Simulation summary

NaCl(110) [Fm-3m]/BeS(110) [F-43m] heterostructure by r²SCAN+rVV10 with HSE06 band edges → valence offset (film less substrate) -1.33 eV, conduction offset (film less substrate) 1.27 eV
Ba$_{16}$Zn$_8$OsW$_7$O$_{48}$ [Fm-3m, no. 225] by DFT (r2SCAN) (remark: the magnetic order is undecided) → magnetic moment 0.03 μB per atom
PdAu$_2$Te$_6$ [P-31m, no. 162] by r²SCAN+rVV10 → mean Bader basin volume (Pd) 18.2 Å³, mean Bader basin volume (Au) 22.5 Å³, mean Bader basin volume (Te) 27.5 Å³
WNiCu$_2$ [P4mm, no. 99] by DFT (LDA) → volume 11.9 Å³ per atom
Ag3PO4 [C2/c] by DFT (r2SCAN) → electron Frohlich coupling 2.23, electron polaron binding 72 meV, electron polaron mass 0.91 m_e, hole Frohlich coupling 3.64, hole polaron binding 121 meV, hole polaron mass 3.7 m_e
KMgF$_3$(100) [Pm-3m] grown on K$_3$P(0001) [P6$_3$/mmc] by r²SCAN+rVV10 → work of separation 0.528 J/m², shortest distance across 2.54 Å, interface dipole 0.321 eV
Y$_3$MgCo$_2$ [P4/mmm, no. 123] by DFT (r2SCAN) → unscreened plasma energy of free electrons 3.62 eV, least unscreened plasma energy over polarisations 3.21 eV, lowest plasmon 12.20 eV, sunlight absorbed by an opaque piece 48 %, daylight through a 10 nm film 26 %, width of hyperbolic range 0.00 eV
Sc2AgAl2 [P4/mbm] by DFT (r2SCAN) → states at the Fermi level 0.69 per eV per atom
YPd$_5$As [P4/mmm, no. 123] by DFT (r2SCAN) → superconducting temperature at other mu star (0.10) 0.00 K, superconducting temperature at other mu star (0.16) 0.00 K
Pb$_2$Sn$_2$SeS$_2$Te [Cm, no. 8] by HISS → volume 28.6 Å³ per atom
Pd$_3$Sn [Pmmn, no. 59] by DFT (r2SCAN) → formation energy -0.48 eV per atom
C8H8O2 [P21/c], H vacancy, site 4e at 0.39 0.67 0.68, in equilibrium with the phases into which the crystal would decompose by r²SCAN+rVV10 with HSE06 band edges → formation energy with Fermi level in mid gap 1.78 eV
ZnTe$_2$O$_5$ [Pbcn, no. 60] by DFT (r2SCAN) → shear modulus 32.1 GPa, Young's modulus 83.6 GPa, Poisson ratio 0.30, density 5.68 g/cm³, hydrostatic bulk modulus 70.8 GPa, universal anisotropy index 0.26
cubic scandium(III) oxide [Ia-3, no. 206], nearest-neighbor Mg$_{\mathrm{Sc}}$–N$_{\mathrm{O}}$ pair by hybrid DFT (HSE06) → transition level above valence band (+3/+2) 1.23 eV, transition level below conduction band (+3/+2) 4.46 eV, transition level above valence band (+2/+1) 2.17 eV, transition level below conduction band (+2/+1) 3.52 eV, transition level above valence band (+1/0) 2.21 eV, transition level below conduction band (+1/0) 3.49 eV
lead diiodide (PbI$_2$) [P3m1, no. 156], sheet, 1 monolayer by HSE12 → surface electron affinity 3.52 eV
ZrMnSi [P-62m, no. 189] by DFT (r2SCAN) → magnetic moment 0.89 μB per atom
trirutile-type magnesium ditantalate by hybrid DFT (HSE06) → calculated band gap 4.46 eV; vs lab value: optical gap = 4.28 eV (at an unstated temperature, from the absorption edge in transmission, on a single crystal)
ZnBiI [Cmcm, no. 63] by r²SCAN+D3(BJ) → lowest optical phonon at the zone centre (negative if imaginary) 12.44 cm⁻¹
CsNaSb$_2$ [Pnma, no. 62] by r²SCAN+rVV10 → states at Fermi level with spin-orbit coupling 0.17 per eV per atom
Zr$_3$FeAl$_3$Sn$_2$ [P-62m, no. 189] by DFT (r2SCAN) → sizes of spin moments (with spin-orbit coupling, Fe) 1.30 μB
VCrB$_3$ [Cmcm, no. 63] by DFT (r2SCAN) → bulk modulus 260 GPa
NiAu [P4/nmm] by DFT (r2SCAN) → formation energy 0.09 eV per atom
Sc5Ti4N7 [R-3m] by DFT (r2SCAN) → formation energy -1.87 eV per atom
Tl$_3$SnV$_2$F$_9$ [P-3m1, no. 164] by r²SCAN+U → electrons per atom (filled shells, Sn 5p) 0.7, band centre from the valence band top (filled shells, Sn 5p) -7.14 eV, electrons per atom (filled shells, V 3d) 3.4, band centre from the valence band top (filled shells, V 3d) -0.72 eV, electrons per atom (filled shells, F 2p) 5.6, band centre from the valence band top (filled shells, F 2p) -6.05 eV
arsenic substitutional impurity on the silicon site at the interface between SiO$_2$ and 4H-SiC(0001), impurity sheet density 1.74×10¹⁴ cm⁻² by hybrid DFT (HSE06) (remark: an idealized interface; this method failed its lab check) → segregation energy (from the interior of 4H-SiC) 0.02 eV
Hf$_2$NbMn [P4/mmm, no. 123] by DFT (r2SCAN) → absorption of a small sphere in water (400 to 700 nm) 19 μm²/μm³, absorption of a small sphere in water (700 to 1350 nm) 4.5 μm²/μm³
Hf$_2$V$_4$CN$_5$ [P3m1, no. 156] by vdW-DF-cx (remark: doubtful: it includes the strain energy of another functional's geometry) → formation energy -1.28 eV per atom
orthorhombic calcium hafnium oxide [Pnma, no. 62] by DFT (r2SCAN) → highest polar longitudinal frequency 718 cm-1
HgCd$_2$Se$_2$S [Cmc2$_1$, no. 36] by HSE06+D3 → magnetic moment 0.00 μB per atom
AlSbO$_3$ [R-3, no. 148] by r²SCAN+rVV10 (remark: without LO-TO splitting) → highest zone-center phonon 785 cm⁻¹
LaBiCu$_2$O$_2$Se$_2$ [P4mm, no. 99], Mg$_{\mathrm{Cu}}$ center, optimal growth conditions for forming the defect by r²SCAN with HSE06 band edges → formation energy with Fermi level in mid gap 1.99 eV
La$_2$Pd$_3$InSi$_4$ [P-4m2, no. 115] by DFT (r2SCAN) → states at the Fermi level 0.34 per eV per atom